First-principles data

We ran PBE+D3 on tetragonal H1 Li1 O1 (space group P4/nmm, #129) and found that its formation enthalpy is -1.6 eV per atom. Experimentally, it has a formation enthalpy of -484.93 kJ/mol, or -1.6753 eV/atom (298.15 K).
When monoclinic wolframite ScNbO4 is calculated with LDA, the calculated min. direct gap is 3.528 eV. When it is measured, the band gap is 4.8 eV (monoclinic wolframite-type, powder, UV-vis diffuse reflectance).